First-principles data

AgKSe (P$\bar{6}$m2), element: K
functional: PBEsol, harmonic, at constant volume
vibrational heat capacity at 298 K from PBEsol harmonic phonon calculations: 72.9 J/(mol K)

GeLaRuSi (Cmcm)
functional: PET-OMat, quasi-harmonic to first order, at constant pressure (on a structure that the potential relaxed and DFT didn't)
MLIP-predicted specific heat at constant pressure at room temperature: 93.6 J/(mol K)

RbOH·2H$_{2}$O (P4mm)
functional: r2SCAN+rVV10, harmonic
upper bound over lower bound of the lowest forbidden phonon frequency range (DFT-r2SCAN, 1 if there is none): 1.16
DFT-r2SCAN zero point energy: 194.9 meV per atom
entropy of lattice vibrations at 298 K at the r2SCAN level: 148.5 J/(mol K)

B19 AuCd (Pmma)
functional: PET-OMAD-S (machine-learned potential)
average linear thermal expansion coefficient at room temperature: 20.48 ×10⁻⁶ K⁻¹
Grüneisen parameter at room temperature: 2.967
isobaric heat capacity at room temperature: 51.72 J/(mol K)
absolute entropy at 298.15 K: 97.94 J/(mol K)
lab value: AuCd (phase not stated): standard entropy = 23.9 cal/(mol K) (298.15 K); AuCd (phase not stated): linear thermal expansion coefficient = 18.9 10⁻⁶/K (293 K)

CdRu$_{2}$Te (Fm$\bar{3}$m), element: Te
functional: r2SCAN, harmonic
upper bound over lower bound of the lowest forbidden phonon frequency range (DFT-r2SCAN, 1 if there is none): 1.09
DFT-r2SCAN zero point energy: 25.2 meV per atom
entropy of lattice vibrations at 298 K at the r2SCAN level: 149.6 J/(mol K)
constant-volume heat capacity at 298 K (r2SCAN, harmonic approximation): 96.0 J/(mol K)
average vibrational frequency of Te (r2SCAN): 122 cm-1
square root of the one-axis MSD of tellurium atoms at 298 K calculated with the r²SCAN functional: 0.072 Å

IK (Fm$\bar{3}$m), at 3 GPa
functional: PET-OMAD-S (machine-learned potential)
average linear thermal expansion coefficient at room temperature: 18.68 ×10⁻⁶ K⁻¹
Grüneisen parameter at room temperature: 1.325
isobaric heat capacity at room temperature: 49.88 J/(mol K)
absolute entropy at 298.15 K: 95.82 J/(mol K)
lab value: IK (Fm-3m) at ambient pressure: linear thermal expansion coefficient = 42.6 10⁻⁶/K (313 K), Grüneisen parameter = 1.63 (298.15 K, thermodynamic), heat capacity = 52 J/(mol K) (270 K), standard entropy = 106.32 J/(mol K) (298.15 K)

MgO$_{2}$Zn (R3m)
functional: PET-OMAD-S (machine-learned potential)
minimum optical phonon frequency ω$_{min}$ at the Γ point (imaginary modes negative): 115.4 cm-1
average linear thermal expansion coefficient at room temperature: 4.719 ×10⁻⁶ K⁻¹
Grüneisen parameter at room temperature: 0.677
isobaric heat capacity at room temperature: 77.36 J/(mol K)
absolute entropy at 298.15 K: 75.00 J/(mol K)

B1 CTa
functional: PET-OMAD-S (machine-learned potential)
average linear thermal expansion coefficient at room temperature: 6.068 ×10⁻⁶ K⁻¹
Grüneisen parameter at room temperature: 2.010
isobaric heat capacity at room temperature: 37.08 J/(mol K)
absolute entropy at 298.15 K: 46.54 J/(mol K)
lab value: linear thermal expansion coefficient = 6.29 10⁻⁶/K (293 to 1373 K), heat capacity = 36.85 J/(mol K) (B1, 300 K, stoichiometric), standard entropy = 10.1 cal/(mol K) (298 K, S298 - S0, without zero-point entropy)

AlF$_{12}$LiMg$_{2}$Na$_{4}$ (R3)
functional: a learned potential, harmonic, at constant volume, on a structure that the potential relaxed and DFT didn't
harmonic phonon heat capacity at 298 K calculated with a machine-learned potential: 412 J/(mol K)

MgPTc (P4/nmm)
functional: a learned potential, quasi-harmonic to first order, at constant pressure, on a structure that the potential relaxed and DFT didn't
MLIP-predicted specific heat at constant pressure at room temperature: 67.2 J/(mol K)

BeHf$_{3}$ (P6$_{3}$/mmc)
functional: PBEsol
average linear thermal expansion coefficient at room temperature: 8.246 ×10⁻⁶ K⁻¹
Grüneisen parameter at room temperature: 1.244
isobaric heat capacity at room temperature: 96.76 J/(mol K)
absolute entropy at 298.15 K: 150.00 J/(mol K)

Cs$_{2}$O$_{6}$PaU (Fm$\bar{3}$m)
functional: harmonic phonons (r2SCAN+U, with PBE+U's Born charges)
phonon zero-point energy E$_{ZP}$ from r2SCAN with a Hubbard U correction: 43.3 meV per atom
S$_{vib}$ (298 K, r2SCAN+U): 280 J/(mol K)
harmonic lattice specific heat at T = 298 K at the r²SCAN+U level: 220 J/(mol K)

Ca$_{3}$NSb (Pm$\bar{3}$m)
functional: PET-OMAD-S (machine-learned potential)
minimum optical phonon frequency ω$_{min}$ at the Γ point (imaginary modes negative): 116.0 cm-1
average linear thermal expansion coefficient at room temperature: 12.75 ×10⁻⁶ K⁻¹
Grüneisen parameter at room temperature: 1.350
isobaric heat capacity at room temperature: 114.90 J/(mol K)
absolute entropy at 298.15 K: 151.65 J/(mol K)

GeS$_{3}$Sc (R$\bar{3}$)
functional: r2SCAN+rVV10, harmonic
upper bound over lower bound of the lowest forbidden phonon frequency range (DFT-r2SCAN, 1 if there is none): 1.09
DFT-r2SCAN zero point energy: 42.8 meV per atom
entropy of lattice vibrations at 298 K at the r2SCAN level: 134.0 J/(mol K)

F$_{7}$FrGeRb$_{2}$ (P4/mbm), element: Rb
functional: r2SCAN, harmonic, at constant volume
constant-volume heat capacity at 298 K (r2SCAN, harmonic approximation): 239 J/(mol K)

GaB2P3 (P3m1)
functional: PBEsol
minimum optical phonon frequency ω$_{min}$ at the Γ point (imaginary modes negative): 103.8 cm-1
average linear thermal expansion coefficient at room temperature: 3.452 ×10⁻⁶ K⁻¹
linear thermal expansivity normal to the c-axis at room temperature: 3.529 ×10⁻⁶ K⁻¹
linear thermal expansion coefficient parallel to the c axis at room temperature: 3.300 ×10⁻⁶ K⁻¹
Grüneisen parameter at room temperature: 0.625
isobaric heat capacity at room temperature: 107.16 J/(mol K)

B$_{2}$NiTa (Pnma), element: Ni
functional: r2SCAN, harmonic
upper bound over lower bound of the lowest forbidden phonon frequency range (DFT-r2SCAN, 1 if there is none): 1.05
DFT-r2SCAN zero point energy: 74.4 meV per atom
entropy of lattice vibrations at 298 K at the r2SCAN level: 70.0 J/(mol K)
average vibrational frequency of Ni (r2SCAN): 248 cm-1
Ni-sublattice mean force constant at the r2SCAN level: 238 N/m
square root of the one-axis MSD of nickel atoms at 0 K calculated with the r²SCAN functional: 0.0358 Å

Na3VO4 (I-42m)
functional: PBEsol, harmonic
ω$_{upper}$/ω$_{lower}$ for the first phonon band gap (PBEsol, 1 if none): 1.13
E$_{ZPE}$ from PBEsol phonons: 61.2 meV per atom
vibrational entropy at 298 K (PBEsol): 183.2 J/(mol K)
lab value: Na3VO4 (hexagonal): standard entropy = 190.1 J/(mol K) (298 K)

Bi4AlB11S24 (P1)
functional: a learned potential, harmonic, on a structure that the potential relaxed and DFT didn't
upper edge divided by lower edge of the lowest-frequency gap in the phonon spectrum computed with a machine-learning force field (1 without a gap): 1.04
E$_{ZP}$ (ML potential): 65.4 meV per atom
S$_{vib}$ (298 K, MLIP): 1028 J/(mol K)

GeMgN$_{2}$ (I$\bar{4}$2d)
functional: PET-OMAD-S (machine-learned potential)
minimum optical phonon frequency ω$_{min}$ at the Γ point (imaginary modes negative): 244.6 cm-1
average linear thermal expansion coefficient at room temperature: 4.159 ×10⁻⁶ K⁻¹
Grüneisen parameter at room temperature: 0.764
isobaric heat capacity at room temperature: 69.92 J/(mol K)
absolute entropy at 298.15 K: 59.80 J/(mol K)

L21 Ru$_{2}$SiTi
functional: r2SCAN, quasi-harmonic to first order, at constant pressure
r2SCAN isobaric heat capacity at room temperature: 89.2 J/(mol K)

B2 HfRu
functional: PET-OMAD-S (machine-learned potential)
average linear thermal expansion coefficient at room temperature: 6.734 ×10⁻⁶ K⁻¹
Grüneisen parameter at room temperature: 1.659
isobaric heat capacity at room temperature: 47.98 J/(mol K)
absolute entropy at 298.15 K: 68.00 J/(mol K)

LiCoBO3 (P-1)
functional: PBEsol, harmonic, at constant volume
vibrational heat capacity at 298 K from PBEsol harmonic phonon calculations: 99.0 J/(mol K)

NaCl-type SeY
functional: a learned potential, harmonic, on a structure that the potential relaxed and DFT didn't
upper edge divided by lower edge of the lowest-frequency gap in the phonon spectrum computed with a machine-learning force field (1 without a gap): 1.27
E$_{ZP}$ (ML potential): 26.7 meV per atom
S$_{vib}$ (298 K, MLIP): 74.6 J/(mol K)

oldhamite (CaS)
functional: PET-OMAD-S (machine-learned potential)
average linear thermal expansion coefficient at room temperature: 12.23 ×10⁻⁶ K⁻¹
Grüneisen parameter at room temperature: 1.298
isobaric heat capacity at room temperature: 46.80 J/(mol K)
absolute entropy at 298.15 K: 56.82 J/(mol K)
lab value: linear thermal expansion coefficient = 13.4 10⁻⁶/K (295 to 723.15 K, high-temperature X-ray powder diffraction), heat capacity = 47.4 J/(mol K) (300 K), standard entropy = 13.5 cal/(mol K) (crystalline solid, 298.15 K, low-temperature calorimetry)

AlB$_{6}$Ta$_{2}$ (R$\bar{3}$m)
functional: PET-OMAD-S (machine-learned potential)
average linear thermal expansion coefficient at room temperature: 7.474 ×10⁻⁶ K⁻¹
Grüneisen parameter at room temperature: 1.722
isobaric heat capacity at room temperature: 150.03 J/(mol K)
absolute entropy at 298.15 K: 135.81 J/(mol K)

LaNaO$_{2}$ (R$\bar{3}$m), element: Na
functional: r2SCAN, harmonic
upper bound over lower bound of the lowest forbidden phonon frequency range (DFT-r2SCAN, 1 if there is none): 1
DFT-r2SCAN zero point energy: 42.0 meV per atom
entropy of lattice vibrations at 298 K at the r2SCAN level: 113.2 J/(mol K)
average vibrational frequency of Na (r2SCAN): 149 cm-1
Na-sublattice mean force constant at the r2SCAN level: 35 N/m
square root of the one-axis MSD of sodium atoms at 0 K calculated with the r²SCAN functional: 0.0768 Å

CrO(OH) (Pmn21)
functional: harmonic phonons (r2SCAN+U, with PBEsol+U's Born charges)
S$_{vib}$ (298 K, r2SCAN+U): 41.2 J/(mol K)
minimum phonon frequency over cell-doubling q-points calculated with r2SCAN+U (negative values indicate imaginary modes): 150 cm-1
high-to-low edge ratio of the lowest vibrational band gap in r2SCAN with a Hubbard U correction (1 if no gap exists): 1.6
ω$_{max}$(Γ) (r2SCAN+U, no LO-TO splitting): 2427 cm-1
frequency of the most unstable phonon mode from r²SCAN+U (negative, or 0 if all modes are stable): 0 cm-1
lowest optical phonon frequency at Γ from r2SCAN+U (negative if imaginary): 223 cm-1

chalcopyrite CuGaTe$_{2}$ (I$\bar{4}$2d)
functional: PBEsol
average linear thermal expansion coefficient at room temperature: 8.259 ×10⁻⁶ K⁻¹
Grüneisen parameter at room temperature: 0.929
isobaric heat capacity at room temperature: 96.52 J/(mol K)
absolute entropy at 298.15 K: 161.08 J/(mol K)
lab value: linear thermal expansion coefficient = 6.9 10⁻⁶/K

BrClK$_{2}$ (P4/mmm)
functional: PBEsol
average linear thermal expansion coefficient at room temperature: 40.35 ×10⁻⁶ K⁻¹
Grüneisen parameter at room temperature: 1.655
isobaric heat capacity at room temperature: 103.60 J/(mol K)
absolute entropy at 298.15 K: 181.24 J/(mol K)

CuPSr (P6$_{3}$/mmc)
functional: PBEsol
minimum optical phonon frequency ω$_{min}$ at the Γ point (imaginary modes negative): 93.26 cm-1
average linear thermal expansion coefficient at room temperature: 13.27 ×10⁻⁶ K⁻¹
Grüneisen parameter at room temperature: 1.478
isobaric heat capacity at room temperature: 71.70 J/(mol K)
absolute entropy at 298.15 K: 99.09 J/(mol K)

B$_{6}$Ca$_{2}$O$_{11}$ (P2$_{1}$/c), element: Ca
functional: a learned potential, harmonic, on a structure that the potential relaxed and DFT didn't
upper edge divided by lower edge of the lowest-frequency gap in the phonon spectrum computed with a machine-learning force field (1 without a gap): 1.06
E$_{ZP}$ (ML potential): 120.6 meV per atom
S$_{vib}$ (298 K, MLIP): 201 J/(mol K)
Ca-projected average phonon frequency ⟨ω⟩ (ML potential): 223 cm-1
rms displacement of Ca along one axis at 298 K from a machine-learned potential: 0.079 Å